DFT results

B1 tantalum carbide, at 8 GPa; LDA; volume: 10.5 Å³ per atom [experimental value: TaC (Fm-3m) at ambient pressure: volume 11.04 Å³/atom (diffraction)]
AgBiS2 [R-3m]; WC (remark: doubtful: it includes the strain energy of another functional's geometry); formation energy: -0.26 eV per atom [experimental value: AgBiS2 (phase not stated): formation enthalpy -118.6 kJ/mol (298 K, EMF)]
CaTh3As4 [Pm-3m], element: Th; PBEsol, harmonic; root-mean-square displacement of Th along one axis at 298 K by PBEsol: 0.075 Å
MnNb2S4 [Pnnm]; r2SCAN+rVV10; volume: 17.5 Å³ per atom
sodium hydride [Fm-3m], at 6 GPa; PBEsol; lattice constant a: 4.516 Å; density: 1.731 g/cm³; mean distance to the nearest neighbour: 2.258 Å; shortest distance from Na to its first shell of neighbours: 2.258 Å; longest distance from Na to its first shell of neighbours: 2.258 Å; change in volume: -16.32 % [experimental value: NaH (rock salt, Fm-3m) at ambient pressure: a = 4.89 Å; NaH (rock-salt, Fm-3m) at ambient pressure: density 1.396 g/cm³]
cubic cadmium telluride, +0.5% biaxial strain in the (001) plane; mBJ; calculated band gap: 1.76 eV [experimental value: unstrained CdTe (cubic, F-43m): band gap 1.45 eV]
KAgTe [Cmcm]; r2SCAN+rVV10; volume: 33.4 Å³ per atom
Na2GeSi [C2/c]; HSE06; calculated band gap: 1.38 eV
Ca5Pd2Bi [I4/mcm]; r2SCAN; density: 4.52 g/cm³; energy above competing phases: 18 meV/atom; cohesive energy: 3.34 eV/atom; states at Fermi level: 0.52 per eV per atom
Au5Ag [R32]; r2SCAN; resistivity times mean free path, ρλ (along c): 10.28 10⁻¹⁶ Ω m²
titanium diselenide [P6_3/mmc]; HSE06+D3; formation energy: -1.14 eV per atom
GaAlN2 [R3m]; PBE; calculated smallest direct gap: 2.523 eV
RbAuSe2 [P2/m]; r2SCAN+rVV10; bulk modulus: 25 GPa
WSeTe [R3m], freestanding sheet, 2 layers; PBE0@PBE; calculated band gap: 1.88 eV
A15 Nb3Rh; PBE (remark: doubtful); density of states within about 0.2 eV of the Fermi level: 0.790 states/eV per atom
CaAlSiH [P3m1]; r2SCAN+rVV10; volume: 17.3 Å³ per atom
sodium carbide [P4_2/mnm]; r2SCAN; density: 1.56 g/cm³; energy above competing phases: 171 meV/atom [experimental value: Na2C2 (tetragonal, I41/acd): density 1.575 g/cm³]
LiMnGe [P2_1/m]; r2SCAN; volume: 16.0 Å³ per atom
WMoCGe [P3m1]; PBEsol; lowest optical phonon at the zone centre (negative if imaginary): 157.1 cm⁻¹; resistivity from phonons at 300 K (in the basal plane): 29.82 μΩ cm; resistivity from phonons at 300 K (along c): 13.53 μΩ cm; electron-phonon coupling constant λ: 0.337; electrons' mean free path at 300 K: 7.412 nm
CoAuSe2Br4 [C2]; r2SCAN+rVV10; net magnetic moment: 0.00 μB per atom
potassium iodide [Fm-3m]; GW (G₀W₀@PBEsol); calculated smallest direct gap: 6.184 eV [experimental value: band gap 6.0 eV (rocksalt)]
tetragonal diplatinum silicide; RPBE; density of states within about 0.2 eV of the Fermi level: 0.256 states/eV per atom; mean Fermi velocity: 10.42 10⁵ m/s
KBeBr2Cl [C2/m]; r2SCAN+rVV10; lowest optical vibration: 22 cm⁻¹; highest vibration at Γ, with the longitudinal shift: 607 cm⁻¹; total width of the hyperbolic ranges: 154 cm⁻¹
LiGaCl4 [C2/m], sheet, 1 layer; PET-OMAD-S+D3(BJ) (machine-learned potential); cleavage energy: 0.27 J/m²
LaFeIrO6 [P21/m]; r2SCAN+U; net magnetic moment: 0.00 μB per atom
zinc-blende cadmium selenide, +0.5% biaxial strain in the (001) plane; GLLB-SC; hole mass (harmonic mean over directions): 0.238 m_e [experimental value: unstrained CdSe (P63mc): hole mass 0.6 m_e (density-of-states)]
As2SeS2 [P21/c]; r2SCAN+rVV10; density: 3.96 g/cm³; energy above competing phases: 13 meV/atom; cohesive energy: 3.15 eV/atom
InAs: the InAs(110) surface with 1 O and 1 Si added, structure 556518; r2SCAN; energy from the start: -1.09 eV
cubic lithium bismuthide; MACE-MPA-0 (machine-learned potential); volume: 19.0 Å³ per atom
Tl2Hg2CdTe4 [C2]; PBEsol; formation energy: -0.21 eV per atom
rock-salt cesium hydride; PBEsol; static dielectric constant: 9.7
Mg5HgSTe5 [Cm]; PET-OMat-S (machine-learned potential); shear modulus (Hill average): 12.83 GPa; Young's modulus (Hill average): 34.39 GPa; Poisson's ratio (Hill average): 0.340; longitudinal speed of sound in a polycrystal: 3.546 km/s; transverse speed of sound in a polycrystal: 1.747 km/s; elastic Debye temperature: 182.7 K